At the PET-OMat-S (machine-learned potential) level, ZrNi2In5 (I4/mmm) shows a cell volume per atom of 19.2 A^3/atom.
According to DFT (r2SCAN), CaCo3Ge3O12Si (R-3, rhombohedral) has a cell volume per atom of 9.3 A^3/atom.
According to r2SCAN+rVV10, As4CaMgSn2 (I-4, tetragonal) has a cell volume per atom of 29.4 A^3/atom.
According to PET-OMat-S (machine-learned potential), BCuHg2S4 (I-4, tetragonal) (+1.5% uniaxial strain parallel to [100]) has a cell volume per atom of 19.7 A^3/atom.
According to DFT-PBEsol, BaCdIn3 (I-4m2, tetragonal) (+1% uniaxial strain parallel to [100]) has a cell volume per atom of 28.5 A^3/atom.
At the DFT (r2SCAN) level, HfNiVZr (P4mm, tetragonal) shows a cell volume per atom of 17.3 A^3/atom.
At the hybrid DFT (HSE06) level, LaRhIn2 (Cmcm) shows a cell volume per atom of 23.1 A^3/atom. Measurements on it find a volume of 22.85 Å³/atom (diffraction).
At the r2SCAN+D3(BJ)-ATM level, V5Cu (Cmmm) shows a cell volume per atom of 12.9 A^3/atom.
At the DFT (r2SCAN) level, GaGe3Pd4Y2 (P-4m2, tetragonal) shows a cell volume per atom of 18.2 A^3/atom.
At the DFT (r2SCAN) level, As2RhRuSr (I-4m2, tetragonal) shows a cell volume per atom of 20.1 A^3/atom.
At the r2SCAN+rVV10 level, Ag4Te4W (P1, triclinic) shows a cell volume per atom of 24.2 A^3/atom.
At the HSE12s level, Sr2CaInO (P4/mmm) shows a cell volume per atom of 26.6 A^3/atom.
According to mBEEF, AlCaF6 (Fm-3m, cubic) has a cell volume per atom of 16.8 A^3/atom.
According to DFT (r2SCAN), Ni15Sn4Zr (P4/mmm, tetragonal) has a cell volume per atom of 12.6 A^3/atom.
According to r2SCAN+rVV10, C14H8MnN8 (C2/c, monoclinic) has a cell volume per atom of 11.4 A^3/atom.
At the DFT (r2SCAN) level, Mg2Ag3 (I4/mmm) shows a cell volume per atom of 17.8 A^3/atom.